Calculated properties

Sr2YTaO6 (strontium yttrium tantalate) (space group P21/c) by r2SCAN => r2SCAN gap without the coupling 4.43 eV [expt.: band gap 4.7 eV (powder, diffuse reflectance)]
C2H6MnO6S (space group Fddd) by HSE06 => sizes of the largest moments within atomic spheres (Mn) 4.30 μB
Mg4Hg11CrS16 (space group I-42m) by r²SCAN+rVV10 => volume 24.4 Å³ per atom
Li7TaO6 (space group R3), native lithium interstitial (Li_i), in the growth regime where the defect forms most readily by r²SCAN with HSE06 band edges (remark: further charges may be stable) => formation energy with Fermi level at valence band top (charge +1) -4.29 eV, formation energy with Fermi level at valence band top (charge 0) 0.39 eV
C4H12N2O8SeU (space group C2/m) by r²SCAN+rVV10 => electrons per atom (filled shells, U 5f) 2.6, band centre from the valence band top (filled shells, U 5f) -1.56 eV, electrons per atom (filled shells, C 2p) 3.1, band centre from the valence band top (filled shells, C 2p) -4.44 eV, electrons per atom (filled shells, O 2p) 4.5, band centre from the valence band top (filled shells, O 2p) -2.49 eV
Y8BiSb3Te4 (space group R-3m) by r²SCAN+rVV10 => states at the Fermi level per eV per atom of its element (Y 4d) 0.63, states at the Fermi level per eV per atom of its element (Bi 6s) 0.004, states at the Fermi level per eV per atom of its element (Bi 6p) 0.097, states at the Fermi level per eV per atom of its element (Sb 5s) 0.005, states at the Fermi level per eV per atom of its element (Sb 5p) 0.076, states at the Fermi level per eV per atom of its element (Te 5s) 0.005
SrCaCr2O8 (space group I-4m2), (100)-oriented surface, thickness t = 3.7 Å by HSE06 => calculated band gap 4.51 eV
CaCo4Ga8 (space group I4/mmm) by r2SCAN => formation energy -0.24 eV per atom
NiMnFeO4 (space group Imma) by time-dependent LDA => main peak of electron energy loss by TDDFT 23.7 eV
Cu2SiS3 (space group Cmc21), self-trapped electron by r2SCAN => trapping energy 0.08 eV, level below conduction band 0.58 eV, distortion energy 0.50 eV, hopping barrier 0.08 eV
In14GaBi (space group P4/mmm) by r2SCAN => states at the Fermi level 0.43 per eV per atom
BaSrCa2Rh (space group P4/mmm) by r2SCAN => formation energy -0.18 eV per atom
SmZn3P3 (space group P63/mmc) by r2SCAN (remark: has imaginary modes) => most imaginary phonon frequency -19 cm-1
CdTe (cadmium telluride), migration of the indium interstitial, charge state +1 by r2SCAN => migration barrier (in all three dimensions) 0.80 eV
CsBaMnS4 (space group P21/m) by r²SCAN+rVV10 => mean spins with what they induce (Mn) 2 μB
V6Pd2CuAu (space group Amm2) by SevenNet-0 (machine-learned potential) => volume 13.9 Å³ per atom